Simulation summary

r2SCAN shifted to the HSE06 gap gives double perovskite Ca2AlTaO6 a static refractive index n(0) of 1.97, a clamped-ion dielectric permittivity ε(∞) of 3.87, a refractive index at a wavelength of 589 nm of 2.00, a static electronic birefringence of 0.011, a birefringence Δn at 589 nm of 0.011 and an Abbe number (νd) of 40.
DFT (r2SCAN) predicts that Nb6C2ON3 [Cm] (+2.4% biaxial strain in the (001) plane) has a softest optical mode frequency at q = 0 (negative if unstable) of 175.8 1/cm.
hybrid DFT (HSE06) gives CaGdCuS3 [Cmcm] a calculated Eg (direct) of 2.40 eV.
r2SCAN+U predicts that CsLiNpBr6 [P-31c, No. 163] has an EFG tensor eigenvalue Vzz for Cs of -5.06 ×10²¹ V/m², an asymmetry parameter of the electric field gradient at Cs of 0.00, a magnitude of the Cs quadrupole coupling constant of 0.420 MHz, a highest Cs NQR frequency of 0.090 MHz, an EFG tensor eigenvalue Vzz for Li of 0.00 ×10²¹ V/m² and an EFG tensor eigenvalue Vzz for Br of 10.7 ×10²¹ V/m².
hybrid DFT (HSE06) predicts that NaLiGe2Cl6 [R3, No. 146] has a calculated Eg (direct) of 4.65 eV and a calculated band-gap energy (incl. SOC) of 4.57 eV.
DFT (r2SCAN) gives Mg3ReN4 [Pmn2_1, No. 31] a Re local moment of 0.37 Bohr magnetons.
r2SCAN+rVV10 gives C2H7O8PSr [P2_1/c, No. 14] a cell volume per atom of 9.3 A^3/atom. In experiments on C2H7O8PSr (P21/c), the volume is 9.66 Å³/atom (298 K, diffraction).
DFT-PBEsol predicts that TaBAsO [P4/nmm, No. 129] has a cell volume per atom of 12.6 A^3/atom.
DFT (r2SCAN) gives α-Zn2V2O7 [C2/c, No. 15] (at 300 K) a lattice thermal conductivity along the a axis of 2.3 W m⁻¹ K⁻¹, a phonon thermal conductivity along b of 2.1 W m⁻¹ K⁻¹ and a lattice part of the thermal conductivity along c of 2.5 W m⁻¹ K⁻¹.
DFT (r2SCAN) predicts that RhCu6Au [P4/mmm, No. 123] has a 4d orbital population per Rh atom (occupied states) of 8.6, a band center ε_4d − EF of occupied Rh states of -2.09 eV, a 3d orbital population per Cu atom (occupied states) of 9.8, a band center ε_3d − EF of occupied Cu states of -2.56 eV, a 5d orbital population per Au atom (occupied states) of 9.7 and a band center ε_5d − EF of occupied Au states of -5.11 eV.
r2SCAN+rVV10 predicts that a film of rock-salt NbN(100) on tetragonal BaTiO3(100) has a shortest interatomic distance across the interface of 2.06 angstrom and an interface dipole potential of -1.21 eV.
DFT (r2SCAN) predicts that 35HfO2–65TeO2 glass (mol%) (remark: a learned potential made the glass) has a dielectric constant κ (static) of 17.939.
DFT (LDA) gives TaMoAu2 [Cmmm, No. 65] (on the lattice of TaMoIr2) a near-Fermi-level density of states (DOS, window half-width ≈ 0.2 eV) of 0.907 states/eV per atom and an average band velocity magnitude at EF of 3.845 10⁵ m/s.
r2SCAN with spin–orbit coupling gives p-type carriers in Fe3Al2Si3 [P-1, No. 2] (remark: The undoped crystal's own electrons and holes change the coefficient by 10 μV/K or more up to 10¹⁹ per cm³ at 600 K and up to 10²⁰ at 900 K, and the second set's often at heavier doping and lower temperature too. Those values hang on the gap, and on giving electrons and holes the same relaxation time. HSE06 gives these bands a gap of 1.00 eV) a thermoelectric power (TEP) at 600 K with doping of 1e+18 per cubic centimetre of 298 μV/K, a thermoelectric power (TEP) at 600 K with doping of 1e+19 per cubic centimetre of 346 μV/K, a thermoelectric power (TEP) at 600 K with doping of 1e+20 per cubic centimetre of 242 μV/K and a thermoelectric power (TEP) at 600 K with doping of 1e+21 per cubic centimetre of 88 μV/K.
DFT (r2SCAN) gives Sc6Sb2As3Te [C2/m] a lattice parameter a of 17.55 angstrom, a lattice parameter b of 3.993 angstrom and a cell parameter along the c axis of 8.070 angstrom.
DFT (r2SCAN) gives Sr2Mn2OSe2F2 [I4/mmm, No. 139] an average electron effective mass of 1.30 m₀.